When Y<sub>2</sub>CS [#194] is calculated with DFT (r2SCAN), the calculated electronic band gap is 0.33 eV.

We ran r2SCAN with spin–orbit coupling on RbSb(CO3)2 [C2/c] and found that its magnitude of the valence-band spin splitting is 0.00 meV, its valence-band spin-splitting strength α<sub>v</sub> is 0.00 eV Å, its conduction-band spin splitting is 0.00 meV and its CB spin-splitting coefficient α is 0.00 eV Å.

When CsCuNiCl<sub>6</sub> [#5] is calculated with r2SCAN+U+rVV10, the ΔE<sub>hull</sub> is 105 meV per atom and the density is 3.06 g/cm³.

We ran r2SCAN+rVV10 on Cs<sub>2</sub>LiGeBr<sub>5</sub> [#36] and found that its ΔE<sub>hull</sub> is 46 meV per atom, its energy of cohesion is 3.11 eV/atom and its density is 3.98 g/cm³.

When BAs (F-43m) is measured, the shear modulus is 128 GPa (zinc blende, single crystal, from measured elastic constants), the Young's modulus is 388 GPa (cubic, single crystal), the Poisson's ratio is 0.22 (cubic), the C11 is 285 GPa (cubic, single crystal, 298 K) and the C12 is 76 GPa (single crystal, 295 K, picosecond interferometry). We ran AM05 on cubic BAs [F-43m] and found that its aggregate shear modulus is 130 GPa, its isotropic Young's modulus is 298 GPa, its isotropic Poisson's ratio is 0.143, its c<sub>11</sub> is 278 GPa, its c<sub>12</sub> is 69.7 GPa and its c<sub>13</sub> is 69.7 GPa.

We ran DFT (r2SCAN) on ordered CaS<sub>0.25</sub>Se<sub>0.75</sub> [#65] (biaxially strained by -2.4% in the (001) plane) and found that its lowest Γ-point phonon frequency excluding acoustic modes (imaginary reported as negative) is 88.90 1/cm, its direction-averaged optical dielectric constant is 5.045 and its polarization-averaged long-wavelength refractive index is 2.246.

We ran GW (G0W0 from r2SCAN) on SrBi<sub>2</sub>O<sub>4</sub> [#12] and found that its calculated electronic band gap is 4.21 eV.

We ran DFT (LDA) on Ta<sub>5</sub>Rh [#123] (+2% (001) biaxial strain, out-of-plane dimension fixed) and found that its D(E) averaged from about 0.2 eV below to about 0.2 eV above E<sub>F</sub> is 0.863 states/eV per atom.